When triclinic C$_{18}$H$_{24}$N$_2$O$_4$ [P$\bar{1}$] (under 1 GPa) is calculated with r²SCAN+D3(BJ), the mean atomic volume is 8 Å3/atom. Experimentally, C18H24N2O4 (P-1) at ambient pressure has a volume of 9.02 Å³/atom (93 K, diffraction). We ran r²SCAN+U on monoclinic bismuth nickel manganese oxide [C2/c] (remark: without LO-TO splitting) and found that its highest optical phonon frequency at Γ is 639 cm⁻¹. We ran r²SCAN+rVV10 on amorphous Al68Hf27La5 oxide (remark: a learned potential made the glass) and found that its density ρ is 5.487 g/cm3, its tensile modulus is 142.824 GPa, its avg. CN of cations is 5.213, its avg. bond length is 1.964 angstrom and its formation energy relative to the pure elements is -3.390 eV atom⁻¹. When Ga$_{\mathrm{Sn}}$ in half-Heusler hafnium nickel tin [F$\bar{4}$3m] is calculated with r²SCAN with HSE06 band edges, the (-/0) thermodynamic transition level above the valence band edge is 0.03 eV and the (-/0) thermodynamic transition level below the conduction band edge is 0.43 eV. We ran r2SCAN on triclinic Al$_{22}$GdO$_{34}$ [P$\bar{1}$] and found that its maximum atomic magnetic moment μ$_{max}$ is 7.13 μ_B, its magnetic polarization J is 0.00 T and its min(E$_{non}$-FM) − E$_{FM}$ is -28 meV per magnetic atom. We ran r²SCAN+rVV10 on orthorhombic Ba$_3$Te$_2$S [Immm] and found that its shortest Ba–S distance is 3.24 angstrom and its shortest Ba–Te distance is 3.44 angstrom. When trigonal Ta$_3$Hf$_2$N$_4$ [P$\bar{3}$m1] is calculated with PBEsol, the lowest q = 0 optical phonon frequency ν$_{opt}$ (minus sign if imaginary) is 55.78 cm⁻¹. We ran r2SCAN on monoclinic Ni$_2$Hf$_4$SbAs [Pm] and found that its mean imaginary part of the interband dielectric function from 800 to 2500 nm is 33.